According to DFT-PBE, CaTaB₄ in P6/mmm has an atomic volume of 10.4 Å3/atom.

According to DFT (LDA), Ta₂MoN₃ in P6̄m2 has an atomic volume of 10.2 Å3/atom.

According to DFT-PBEsol, ordered Na₀.₇₅Li₁.₂₅O in P4̄3m has an atomic volume of 10.5 Å3/atom.

According to r2SCAN+rVV10, Li₂SrGeS₄ in I4̄2m has an atomic volume of 20.7 Å3/atom. As measured, Li2SrGeS4 (I-42m) has a volume of 20.73 Å³/atom (293 K, diffraction).

At the PET-OMat-S (machine-learned potential) level, wurtzite boron nitride ((112̄0) in-plane biaxial strain of -1.6%) shows an atomic volume of 5.8 Å3/atom. Measurements on unstrained BN (F-43m) find a volume of 5.91 Å³/atom (diffraction).

At the DFT (r2SCAN) level, ScHfFe₄ in R3̄m shows an atomic volume of 14.5 Å3/atom.

According to rev-vdW-DF2, AgAuBr₂Cl₂ in C2/c has an atomic volume of 26.1 Å3/atom.

According to MEAM (force field), Pt₂Al₃ in P3̄m1 (ε_[0001] = +0.5%, uniaxial) has an atomic volume of 16.3 Å3/atom.

According to r2SCAN+rVV10, niobium monotelluride (NbTe) in P6̄m2 has an atomic volume of 21.4 Å3/atom.

According to DFT-PBE, Ga2AlP3 in P3m1 has an atomic volume of 21.2 Å3/atom.

According to DFT (r2SCAN), V₆IrGa in Pm3̄ has an atomic volume of 13.4 Å3/atom.

According to r2SCAN+rVV10, Ba₂BiInSe₅ in Cmc2₁ has an atomic volume of 30.4 Å3/atom. In the lab, it shows a volume of 30.29 Å³/atom (293 K, diffraction).

At the DFT-PBE level, rock-salt BaS in Fm-3m (-0.75% biaxial strain in the (111) plane) shows an atomic volume of 33.8 Å3/atom. In the lab, unstrained BaS (Fm-3m) shows a volume of 32.58 Å³/atom (diffraction).

At the GFN1-xTB (tight binding) level, fcc iridium (P = 5 GPa) shows an atomic volume of 14.9 Å3/atom. As measured, Ir (Fm-3m) at ambient pressure has a volume of 14.15 Å³/atom (diffraction).

At the DFT-PBEsol level, rock-salt titanium monocarbide in Fm3̄m shows an atomic volume of 9.9 Å3/atom. Measurements on TiC (Fm-3m) find a volume of 10.13 Å³/atom (diffraction).

According to DFT-PBEsol, TiHfCN in P4/mmm has an atomic volume of 10.7 Å3/atom.

At the MACE-MPA-0 (machine-learned potential) level, CaGaSiH in P3m1 (+3% biaxial strain in the (0001) plane) shows an atomic volume of 17.5 Å3/atom. In the lab, unstrained CaGaSiH (P3m1) shows a volume of 17.26 Å³/atom (diffraction).

According to GFN1-xTB (tight binding), zinc-blende aluminium arsenide in F4̄3m has an atomic volume of 21.7 Å3/atom. Measurements on it find a volume of 22.67 Å³/atom (diffraction).

At the DFT (LDA) level, TiSiC₂ in P4̄m2 ((110) in-plane biaxial strain of -1.6%) shows an atomic volume of 11.2 Å3/atom.

At the DFT-PBE level, VW4Si10 in I4/mmm (+2% biaxial strain in the (100) plane) shows an atomic volume of 13.9 Å3/atom.

According to DFT-PBEsol, B₃N₂P in I4̄m2 ((100) in-plane biaxial strain of +1%) has an atomic volume of 7.7 Å3/atom.

At the r2SCAN+rVV10 level, Cu₃SbI₆ in P31m shows an atomic volume of 32.5 Å3/atom.

At the DFT (r2SCAN) level, Zn4BAsO4 in I-4 shows an atomic volume of 11.8 Å3/atom.

At the DFT-PBEsol level, trichromium silicide (Cr₃Si) in Fm3̄m shows an atomic volume of 11.2 Å3/atom. Experimentally, Cr3Si (Pm-3n) has a volume of 11.81 Å³/atom (diffraction).

At the DFT-PBE level, YbMgSc₂O₅ in Cmcm shows an atomic volume of 11.6 Å3/atom.

According to DFT (r2SCAN), Na2Li2MgTl5 in P4/mbm has an atomic volume of 24.8 Å3/atom.

At the r2SCAN+rVV10 level, MgIBr in P3̄m1 shows an atomic volume of 30.4 Å3/atom.

According to r2SCAN+rVV10, K₃In₅Se₈ in P422 has an atomic volume of 27.7 Å3/atom.

At the r2SCAN+D4 level, CuScS₂ in P3m1 shows an atomic volume of 17.9 Å3/atom. Measurements on it find a volume of 18.40 Å³/atom (diffraction).

At the revPBE level, TiMo in Pm-3m shows an atomic volume of 16.1 Å3/atom.

According to DFT (r2SCAN), Na7Pd2As in C2/m (no spin) has an atomic volume of 27.0 Å3/atom.

According to PET-OMat-S+D3(BJ) (machine-learned potential), ordered AlSb₀.₇₅As₀.₂₅ in P4̄3m has an atomic volume of 27.5 Å3/atom.